Calculated properties

Task: estimate the TASK result for zinc-blende ZnSe (space group F-43m) (-1% biaxial strain in the (001) plane).
Answer: theoretical energy gap 2.94 eV
Experiment gives unstrained ZnSe (F-43m) a band gap of 2.82 eV.

Q: What does r²SCAN+rVV10 give for TlTe (space group R-3m)?
A: The mass per unit volume is 7.40 g/cm^3, the decomposition energy (negative if stable) is 163 meV per atom, the cohesive energy (E_coh) is 2.54 eV per atom and the DOS at EF is 0.12 per eV per atom.
Measurements on TlTe (tetragonal, I4/mcm) find a density of 8.42 g/cm³.

Task: estimate the r²SCAN result for cubic MgRh₃B (space group Pm3̄m, #221).
Answer: mass per unit volume 8.46 g/cm^3, cohesive energy (E_coh) 5.26 eV per atom and DOS at EF 0.64 per eV per atom

Q: What does GFN1-xTB (tight binding) give for monoclinic Co₃Ni₂Si₁₀ (space group C2/m, #12) (-1% uniaxial strain along [001])?
A: The strain-induced change in total energy is 0.633 meV per atom and the σ_uniaxial (tensile > 0) is -1.420 GPa.

Q: What does r²SCAN give for tetragonal Ti₃Ga (space group I4/mmm, #139)?
A: The V/N is 16.3 Å³/atom.
In experiments on Ti3Ga (P63/mmc), the volume is 16.54 Å³/atom (diffraction).

Task: estimate the r²SCAN result for hexagonal Cs₂KBi (space group P6₃/mmc, #194).
Answer: E_f -0.52 eV per atom

Task: estimate the HSE result for monoclinic GeSi₂N₄ (space group P2₁/m, #11).
Answer: net magnetic moment μ 0.00 Bohr magnetons per atom

Q: What does r²SCAN+rVV10 give for MnC3Se (space group P-3m1)?
A: The E_f is -0.33 eV per atom.

Q: What does r²SCAN+rVV10 give for rhombohedral NaYSe₂ (space group R3̄m, #166)?
A: The static dielectric constant is 12.4.

Task: estimate the r²SCAN result for δ-WC.
Answer: net magnetic moment μ 0.00 Bohr magnetons per atom

Q: What does HSE give for rhombohedral YZn₂SbO₆ (space group R3, #146)?
A: The theoretical minimum direct band gap is 4.32 eV, the mass per unit volume is 6.10 g/cm^3 and the decomposition energy (negative if stable) is 50 meV per atom.

Task: estimate the r²SCAN result for orthorhombic TaO₂I (space group Cmcm, #63).
Answer: mass per unit volume 7.15 g/cm^3, decomposition energy (negative if stable) -18 meV per atom and cohesive energy (E_coh) 6.04 eV per atom

Q: What does r²SCAN+rVV10 give for tetragonal ThScSb (space group P4/nmm, #129) (remark: the magnetic order is undecided)?
A: The net magnetic moment μ is 0.12 Bohr magnetons per atom.

Q: What does GGA-PBEsol give for cubic In₂Sn (space group Fm3̄m, #225)?
A: The E_f is 0.06 eV per atom.

Task: estimate the HSE03 result for ScInAlN3 (space group P3m1).
Answer: theoretical direct gap Eg,dir 3.307 eV

Task: estimate the r²SCAN result for hexagonal TiAuAl (space group P6̄m2, #187).
Answer: net magnetic moment μ 0.00 Bohr magnetons per atom